We ran r2SCAN+U on BaCoV2O8 (space group P-3) (at 600 K) and found that its a-axis phonon thermal conductivity κph is 1.9 W/(m K), its κL along b is 1.9 W/(m K) and its lattice thermal conductivity along the c axis is 1.2 W/(m K).

We ran r2SCAN+rVV10 on Sc3AsTe3 (space group P21/m) (at 600 K) and found that its lattice thermal conductivity is 2.2 W/(m K), its lattice thermal conductivity without isotope scattering is 2.2 W/(m K), its lattice thermal conductivity κL for 100 nm grains is 1.6 W/(m K), its lattice contribution to the thermal diffusivity is 1.4 mm²/s, its constant-volume volumetric heat capacity ρc_v is 1.54 MJ/(m³ K) and its heat-capacity-weighted anharmonic phonon linewidth as a percentage of frequency is 2.6.

When AgFe(SeO4)2 (space group C2/m) (at 300 K) is calculated with r2SCAN+U, the lattice thermal conductivity is 1.2 W/(m K), the lattice thermal conductivity without isotope scattering is 1.2 W/(m K), the lattice thermal conductivity κL for 100 nm grains is 1.1 W/(m K) and the constant-volume volumetric heat capacity ρc_v is 2.26 MJ/(m³ K).

When AgInCr4Se8 (space group F-43m) (at 300 K) is calculated with DFT-r2SCAN, the lattice thermal conductivity is 5.5 W/(m K), the lattice thermal conductivity without isotope scattering is 5.6 W/(m K), the lattice thermal conductivity κL for 100 nm grains is 2.7 W/(m K), the lattice contribution to the thermal diffusivity is 3.2 mm²/s, the constant-volume volumetric heat capacity ρc_v is 1.74 MJ/(m³ K) and the heat-capacity-weighted anharmonic phonon linewidth as a percentage of frequency is 1.0.

When MgZrNi2Sb2 (space group I-42d) (at 600 K) is calculated with DFT-r2SCAN, the lattice thermal conductivity is 4.1 W/(m K), the lattice thermal conductivity without isotope scattering is 4.1 W/(m K), the lattice thermal conductivity κL for 100 nm grains is 3.0 W/(m K), the lattice contribution to the thermal diffusivity is 1.9 mm²/s, the constant-volume volumetric heat capacity ρc_v is 2.18 MJ/(m³ K) and the heat-capacity-weighted anharmonic phonon linewidth as a percentage of frequency is 1.6.

We ran DFT-r2SCAN on CaAl2S4 (space group Pnma) (at 600 K) and found that its a-axis phonon thermal conductivity κph is 1.7 W/(m K), its κL along b is 2.1 W/(m K) and its lattice thermal conductivity along the c axis is 2.4 W/(m K).

When Ga2O(PO4) (space group P-1) (at 300 K) is calculated with DFT-r2SCAN, the a-axis phonon thermal conductivity κph is 3.1 W/(m K), the κL along b is 2.3 W/(m K) and the lattice thermal conductivity along the c axis is 2.8 W/(m K).

When InPSe3S (space group P1) (at 300 K) is calculated with r2SCAN+rVV10, the a-axis phonon thermal conductivity κph is 2.1 W/(m K), the κL along b is 2.1 W/(m K) and the lattice thermal conductivity along the c axis is 2.4 W/(m K).

We ran DFT-r2SCAN on Te2O5 (space group P2_1) (at 300 K) and found that its a-axis phonon thermal conductivity κph is 7.0 W/(m K), its κL along b is 9.2 W/(m K) and its lattice thermal conductivity along the c axis is 3.4 W/(m K).

When half-Heusler DyNiSb (at 600 K) is calculated with DFT-r2SCAN, the lattice thermal conductivity is 4.4 W/(m K), the lattice thermal conductivity without isotope scattering is 4.4 W/(m K), the lattice thermal conductivity κL for 100 nm grains is 3.5 W/(m K), the lattice contribution to the thermal diffusivity is 2.2 mm²/s, the constant-volume volumetric heat capacity ρc_v is 1.96 MJ/(m³ K) and the heat-capacity-weighted anharmonic phonon linewidth as a percentage of frequency is 2.4.

We ran DFT-r2SCAN on C54 RuAl2 (at 300 K) and found that its lattice thermal conductivity is 18 W/(m K), its lattice thermal conductivity without isotope scattering is 18 W/(m K), its lattice thermal conductivity κL for 100 nm grains is 12 W/(m K), its lattice contribution to the thermal diffusivity is 6.8 mm²/s, its constant-volume volumetric heat capacity ρc_v is 2.58 MJ/(m³ K) and its heat-capacity-weighted anharmonic phonon linewidth as a percentage of frequency is 0.72. In the lab, it shows a thermal conductivity of 13 W/(m K) (polycrystal, 89% dense, 295 K, total conductivity of a poor electrical conductor).

We ran DFT-r2SCAN on calcium ferrite-type SrSc2O4 (at 600 K) and found that its lattice thermal conductivity is 3.7 W/(m K), its lattice thermal conductivity without isotope scattering is 3.7 W/(m K), its lattice thermal conductivity κL for 100 nm grains is 3.1 W/(m K), its lattice contribution to the thermal diffusivity is 1.2 mm²/s, its constant-volume volumetric heat capacity ρc_v is 3.13 MJ/(m³ K) and its heat-capacity-weighted anharmonic phonon linewidth as a percentage of frequency is 4.0.

When Mn3(PO4)2 (space group P2_1/c) (at 300 K) is calculated with r2SCAN+U, the a-axis phonon thermal conductivity κph is 1.6 W/(m K), the κL along b is 2.1 W/(m K) and the lattice thermal conductivity along the c axis is 1.3 W/(m K).

When Mn3(BO3)2 (space group Pnnm) (at 600 K) is calculated with r2SCAN+U, the lattice thermal conductivity is 2.4 W/(m K), the lattice thermal conductivity without isotope scattering is 2.5 W/(m K), the lattice thermal conductivity κL for 100 nm grains is 2.1 W/(m K), the lattice contribution to the thermal diffusivity is 0.69 mm²/s, the constant-volume volumetric heat capacity ρc_v is 3.44 MJ/(m³ K) and the heat-capacity-weighted anharmonic phonon linewidth as a percentage of frequency is 5.9.

We ran r2SCAN+rVV10 on PtGeO4 (space group C2/m) (at 300 K) and found that its a-axis phonon thermal conductivity κph is 23 W/(m K), its κL along b is 100 W/(m K) and its lattice thermal conductivity along the c axis is 75 W/(m K).

When FeSb2Se4 (space group C2/m) (at 300 K) is calculated with r2SCAN+rVV10, the κL along b is 2.1 W/(m K).

We ran DFT-r2SCAN on fingerite (Cu11V6O26) (at 600 K) and found that its a-axis phonon thermal conductivity κph is 1.3 W/(m K), its κL along b is 1.1 W/(m K) and its lattice thermal conductivity along the c axis is 1.8 W/(m K).

We ran DFT-r2SCAN on InAl2N3 (space group Cmc2_1) (at 300 K) and found that its a-axis phonon thermal conductivity κph is 61 W/(m K), its κL along b is 65 W/(m K) and its lattice thermal conductivity along the c axis is 65 W/(m K).

When VBSe3 (space group R-3) (at 300 K) is calculated with r2SCAN+rVV10 (remark: metallic, and in good metals electrons carry most of the heat; the lattice part leaves out scattering by electrons, so may be too high), the lattice thermal conductivity is 6.5 W/(m K), the lattice thermal conductivity without isotope scattering is 6.7 W/(m K), the lattice thermal conductivity κL for 100 nm grains is 4.4 W/(m K), the lattice contribution to the thermal diffusivity is 3.4 mm²/s, the constant-volume volumetric heat capacity ρc_v is 1.91 MJ/(m³ K) and the heat-capacity-weighted anharmonic phonon linewidth as a percentage of frequency is 1.1.

We ran DFT-r2SCAN on Na2BaMg(PO4)2 (space group P-3) (at 300 K) and found that its lattice thermal conductivity is 1.9 W/(m K), its lattice thermal conductivity without isotope scattering is 2.0 W/(m K), its lattice thermal conductivity κL for 100 nm grains is 1.7 W/(m K), its lattice contribution to the thermal diffusivity is 0.80 mm²/s, its constant-volume volumetric heat capacity ρc_v is 2.43 MJ/(m³ K) and its heat-capacity-weighted anharmonic phonon linewidth as a percentage of frequency is 3.7.

When Y2MoO5 (space group Pnma) (at 600 K) is calculated with r2SCAN+U, the a-axis phonon thermal conductivity κph is 3.7 W/(m K), the κL along b is 5.2 W/(m K) and the lattice thermal conductivity along the c axis is 3.8 W/(m K).

We ran DFT-r2SCAN on BaDy2CuO5 (space group Pnma) (at 300 K) and found that its a-axis phonon thermal conductivity κph is 4.1 W/(m K), its κL along b is 4.8 W/(m K) and its lattice thermal conductivity along the c axis is 3.8 W/(m K).

We ran DFT-r2SCAN on ZnBeS2 (space group P3m1) (at 600 K) and found that its lattice thermal conductivity is 12 W/(m K), its lattice thermal conductivity without isotope scattering is 12 W/(m K), its lattice thermal conductivity κL for 100 nm grains is 6.6 W/(m K), its lattice contribution to the thermal diffusivity is 5.1 mm²/s, its constant-volume volumetric heat capacity ρc_v is 2.32 MJ/(m³ K) and its heat-capacity-weighted anharmonic phonon linewidth as a percentage of frequency is 2.0.

When beta-LaB5O9 (at 300 K) is calculated with DFT-r2SCAN, the lattice thermal conductivity is 3.9 W/(m K), the lattice thermal conductivity without isotope scattering is 3.9 W/(m K), the lattice thermal conductivity κL for 100 nm grains is 2.8 W/(m K), the lattice contribution to the thermal diffusivity is 1.8 mm²/s, the constant-volume volumetric heat capacity ρc_v is 2.19 MJ/(m³ K) and the heat-capacity-weighted anharmonic phonon linewidth as a percentage of frequency is 1.1.

We ran DFT-r2SCAN on LaHfNbO6 (space group P-31c) (at 600 K) and found that its a-axis phonon thermal conductivity κph is 2.2 W/(m K), its κL along b is 2.2 W/(m K) and its lattice thermal conductivity along the c axis is 1.7 W/(m K).

When ZnCoF4 (space group P2_1/c) (at 300 K) is calculated with r2SCAN+U, the a-axis phonon thermal conductivity κph is 7.5 W/(m K), the κL along b is 6.7 W/(m K) and the lattice thermal conductivity along the c axis is 7.9 W/(m K).

We ran DFT-r2SCAN on KSmP4O12 (space group C2/c) (at 300 K) and found that its a-axis phonon thermal conductivity κph is 1.3 W/(m K), its κL along b is 1.1 W/(m K) and its lattice thermal conductivity along the c axis is 1.1 W/(m K).

We ran r2SCAN+rVV10 on ordered AgInTe1.5Se0.5 (space group C2) (at 300 K) and found that its lattice thermal conductivity is 1.1 W/(m K), its lattice thermal conductivity without isotope scattering is 1.1 W/(m K), its lattice thermal conductivity κL for 100 nm grains is 0.73 W/(m K), its lattice contribution to the thermal diffusivity is 0.86 mm²/s, its constant-volume volumetric heat capacity ρc_v is 1.26 MJ/(m³ K) and its heat-capacity-weighted anharmonic phonon linewidth as a percentage of frequency is 6.1.

We ran r2SCAN+U on BiNiSbO6 (space group P4_2nm) (at 600 K) and found that its a-axis phonon thermal conductivity κph is 6.7 W/(m K), its κL along b is 6.7 W/(m K) and its lattice thermal conductivity along the c axis is 7.3 W/(m K).

We ran r2SCAN+rVV10 on RbSmSe2 (space group R-3m) (at 300 K) and found that its lattice thermal conductivity is 3.3 W/(m K), its lattice thermal conductivity without isotope scattering is 3.4 W/(m K), its lattice thermal conductivity κL for 100 nm grains is 2.5 W/(m K), its lattice contribution to the thermal diffusivity is 2.5 mm²/s, its constant-volume volumetric heat capacity ρc_v is 1.29 MJ/(m³ K) and its heat-capacity-weighted anharmonic phonon linewidth as a percentage of frequency is 1.2.

When BiMnSe3 (space group P2_1/m) (at 300 K) is calculated with r2SCAN+rVV10 (remark: metallic, and in good metals electrons carry most of the heat; the lattice part leaves out scattering by electrons, so may be too high), the lattice thermal conductivity is 0.71 W/(m K), the lattice thermal conductivity without isotope scattering is 0.71 W/(m K), the lattice thermal conductivity κL for 100 nm grains is 0.63 W/(m K), the lattice contribution to the thermal diffusivity is 0.45 mm²/s, the constant-volume volumetric heat capacity ρc_v is 1.59 MJ/(m³ K) and the heat-capacity-weighted anharmonic phonon linewidth as a percentage of frequency is 7.8.

We ran r2SCAN+rVV10 on CdInSbSe (space group R3m) (at 600 K) and found that its lattice thermal conductivity is 2.5 W/(m K), its lattice thermal conductivity without isotope scattering is 2.5 W/(m K), its lattice thermal conductivity κL for 100 nm grains is 1.6 W/(m K), its lattice contribution to the thermal diffusivity is 1.9 mm²/s, its constant-volume volumetric heat capacity ρc_v is 1.30 MJ/(m³ K) and its heat-capacity-weighted anharmonic phonon linewidth as a percentage of frequency is 5.6.